Calculated properties

monoclinic Bi2O2S3Sr2 (C2/m), bismuth monovacancy (V_Bi), optimal growth conditions for forming the defect by r2SCAN with HSE06 band edges (remark: further charges may be stable) => E_form (EF at midgap) 2.23 eV
Ca3Fe2Si4O14 (C2/c) by r2SCAN+U => volume 12 A^3/atom
tetragonal InRu3V2 (P4/mmm) by r²SCAN => electronic DOS at the Fermi energy 0.76 per eV per atom
orthorhombic Sb2Se2Te (Pnma) by r2SCAN+rVV10 shifted to the HSE06 gap => refractive index in the long-wavelength limit 5.51, ε∞ 30.4, n at 589 nm 3.69, optical anisotropy Δn in the long-wavelength limit 3.275, Δn(589 nm) 1.585, optical absorption edge at 1 μm⁻¹ (direct transitions only) 0.55 eV
P63/mmc Re(0001) on P42/mnm SnO2(101) by r2SCAN+rVV10 with HSE06 band edges (remark: this method failed a lab check: a barrier's change between two metals on one substrate) => Ec − EF at the interface -0.02 eV, EF − Ev at the interface 2.87 eV
monoclinic KLaS4Si (P21/m) by r2SCAN+rVV10 => elastic constant C46 -2.1 GPa
orthorhombic Pt3Y2Zn (Fmmm) by r²SCAN => colour parameter L* 75, CIELAB a* 0.00, CIELAB yellow-blue coordinate b* 0.00, C* 0.00
trigonal Cd5SeTe4 (P3m1) by HSE06 + spin-orbit coupling => Seebeck coefficient at zero doping and 600 K with 1/τ(E) ∝ DOS(E) -688 uV/K, Seebeck coefficient at zero doping and 900 K with 1/τ(E) ∝ DOS(E) -496 uV/K
beta-N4Si3 (P63/m), platinum interstitial defect (Pt_i) by DD-RSH-CAM (remark: further charges may be stable) => (0/2-) thermodynamic transition level above the valence band edge 5.07 eV, (0/2-) thermodynamic transition level below the conduction band edge 1.85 eV
tetragonal Co2Ga (I4/mmm) by r²SCAN => B0 161 GPa
trigonal Al3Pt2 (P-3m1), Al(2p) photoemission peak, reference: aluminium, in space group 225 by r²SCAN => binding energy EB (EF = 0) 73.07 eV, BE shift 0.37 eV, initial-state shift -0.03 eV, screening contribution to the core-level shift 0.40 eV
orthorhombic CuPd3Sr4 (Pmm2) by r²SCAN => orbital-resolved DOS at EF for Sr 4d (eV⁻¹ per Sr atom) 0.34, orbital-resolved DOS at EF for Pd 4d (eV⁻¹ per Pd atom) 0.080, orbital-resolved DOS at EF for Cu 3d (eV⁻¹ per Cu atom) 0.037
rhombohedral B2HfMgO6 (R-3) by a hybrid's calculation of manganese's light (HSE06 ΔSCF on r2SCAN+U's structure, scaled to measurement) => emission energy Eem of Mn²⁺ 1.98 eV
rooseveltite (AsBiO4) by r²SCAN => volume 13 A^3/atom [experiment: volume = 13.35 Å³/atom (diffraction)]
MnMo3N2 (Imm2) by r²SCAN => maximum atomic magnetic moment μ_max 3.04 μ_B, saturation magnetisation μ_0M_s 0.48 T, abs((N_↑ − N_↓)/(N_↑ + N_↓)) at EF 36 %, ferromagnetic stabilization energy relative to the lowest competing magnetic order 6 meV per magnetic atom
tetragonal AgBa3Sr4 (P4/mmm) by r²SCAN => computed electronic band gap 0.0 eV
tetragonal KLiTe (P4/nmm) by r²SCAN => lattice contribution to the thermal conductivity at 300 K, maximized over direction (Boltzmann equation, r2SCAN functional) 2.82 W/m-K
tetragonal Al4AsN2P (I-42m) by GGA-PBEsol => computed electronic band gap 0.0 eV
tugtupite (AlBeClNa4O12Si4), for T = 600 K by r²SCAN => median MFP of heat-carrying phonons 15 nm, thermal-conductivity-weighted median phonon group velocity 3.4 km/s, median phonon lifetime (heat-carrying modes) 3.5 ps
hexagonal GaNiU (10-10) (P-62m), GaNiU termination above Ga and, on the other side, Ga termination above Ni by r²SCAN => mean surface excess energy per unit area 1.57 J m⁻², mean direction-averaged surface stress (tensile positive) 0.9 N/m
Ta2W3MoN6 (Cm), neutral N vacancy (next to 1 Ta and 5 W), 36-atom cell, from the pure elements by r2SCAN+SOC (remark: doubtful: it includes the strain energy of another functional's geometry) => E_f 0.4 eV
rhombohedral C5Hf4Ta (10-11) (R-3m), Hf termination above C, Hf, C and Ta by r²SCAN => E_vac − EF 3.6 eV
RuGa2 (Fddd), at 300 K by r²SCAN => lattice thermal conductivity along the a axis 6.3 W/m-K, lattice thermal conductivity along the b axis 6.0 W/m-K, κL,c 10 W/m-K [experiment: thermal conductivity = 7 W/(m K) (polycrystal, 95% dense, 295 K, laser flash)]
monoclinic NbS4Y (P2/c), same cell size and shape as LaNbS4 by r²SCAN => lowest zone-center optical phonon frequency (negative if imaginary) 69.11 cm^-1